Computed values

At the SevenNet-0 (machine-learned potential) level, cubic Zn$_4$MoZr in F$\bar{4}$3m, #216 shows a lowest Γ-point phonon frequency excluding acoustic modes (imaginary reported as negative) of 62.14 cm-1.
At the r²SCAN with HSE06 band edges level, an O vacancy defect (v$_{O}$) in rhombohedral Hf$_7$Ca$_2$O$_{16}$ in R$\bar{3}$, #148 (6c position, (x, y, z) = (0, 0, 0.43), growth chemical potentials minimizing the defect's E$_{form}$) (remark: further charges may be stable) shows a formation energy at the VBM for charge state +2 of -7.60 eV and a formation energy at the VBM for charge state +1 of -3.33 eV.
According to r²SCAN+rVV10, monoclinic Ge$_2$BrF$_4$ in C2, #5 has an effective hole mass for density of states calculations of 8.3 m₀, an effective DOS N$_v$ (T = 300 K) of 6e+20 cm^-3 and an energy separation between the two highest valence bands of 0.16 eV.
In experiments on Ni3S4 (Fd-3m), the highest zone-centre phonon is 375 cm⁻¹ (Raman). At the r²SCAN level, polydymite (Ni$_3$S$_4$) (remark: without LO-TO splitting) shows a highest-frequency Γ mode without LO–TO splitting of 407 cm-1.
At the r²SCAN + SOC level, monoclinic ZrTe$_3$ in P2$_1$/m, #11 (remark: The undoped crystal's own electrons and holes change the coefficient by 10 μV/K or more up to 10²¹ per cm³ at 300 K, up to 10²¹ at 600 K and up to 10²¹ at 900 K, and the second set's often at heavier doping and lower temperature too. Those values, of which some even have their sign reversed, hang on the overlap, and on giving electrons and holes the same relaxation time. r2SCAN can close a real gap. HSE06 gives these bands no gap) shows a Seebeck coefficient at zero doping and 300 K with 1/τ(E) ∝ DOS(E) of -35 μV K⁻¹, a Seebeck coefficient at zero doping and 600 K with 1/τ(E) ∝ DOS(E) of -54 μV K⁻¹ and a Seebeck coefficient at zero doping and 900 K with 1/τ(E) ∝ DOS(E) of -67 μV K⁻¹.
At the r²SCAN level, amorphous Ga0.6In0.4O1.5 on GaN (remark: a learned potential made the glass) shows a gate insulator density ρ$_{ins}$ of 5.749 g/cc and an optical dielectric constant of the insulator of 3.859.
At the r²SCAN level, cubic GaRuMnMg in F$\bar{4}$3m, #216 shows an interband ε$_2$ at 3 eV of 9.8 and an interband ε$_2$ at 5 eV of 7.8.
At the r²SCAN level, monoclinic In$_2$TlRb$_3$O$_6$ in C2/m, #12 (at 600 kelvin) shows a lattice thermal conductivity along the a axis of 2.5 W/(m·K), a lattice thermal conductivity along the b axis of 2.4 W/(m·K) and a lattice part of the thermal conductivity along c of 2.0 W/(m·K).
At the LAK level, monoclinic VCoS$_3$ in P2$_1$/m, #11 shows an electronic density of states near the Fermi level (within about 0.4 eV) of 0.429 states/eV per atom.
At the r²SCAN+U level, InCrO4 in Cmcm shows a V$_{zz}$ at the In nucleus of 5.03 ×10²¹ V/m², an EFG asymmetry parameter η at the In site of 0.50, a magnitude of C$_Q$(In) of 93.9 MHz, a highest zero-field quadrupole resonance frequency of the In nuclei of 15.3 MHz, a V$_{zz}$ at the Cr nucleus of -7.02 ×10²¹ V/m² and an EFG asymmetry parameter η at the Cr site of 0.18.
According to HSE06, monoclinic Fe$_3$BaAs$_3$ in P2$_1$/m, #11 has a calculated energy gap of 0.0 eV.
At the r²SCAN level, Ta3Zn3C in Fd-3m shows a R(450 nm) of 47 %, a R(550 nm) of 48 %, a R(633 nm) of 50 % and a R(650 nm) of 50 %.
According to r²SCAN, monoclinic Ag$_3$ClF$_4$ in Cc, #9 has an electron effective mass along [010] of 1.1 m₀, an electron effective mass at 9° from the normal to the ab plane of 3.5 m₀ and an electron m* at 9° relative to the a axis of 3.9 m₀.
At the a dielectric-dependent hybrid + SOC level, SrSnO3/SrTiO3 on GdScO3(001) (remark: this method failed a lab check: barrier for electrons) shows a conduction band discontinuity ΔE$_c$ (positive if higher in the second layer) of -0.066 eV.
According to HISS, cubic Cu$_3$AsS$_4$ in P$\bar{4}$3m, #215 (+2% strain along [110], no Poisson relaxation) has a strain energy of 2.882 meV/atom and a uniaxial stress σ (positive in tension) of 2.486 GPa.
At the r²SCAN+U level, orthorhombic CrFeMgO$_4$ (101) in Imma, #74 (a half-occupied layer of Fe termination above Mg) shows an E$_{surf}$ of 1.8 J/m2.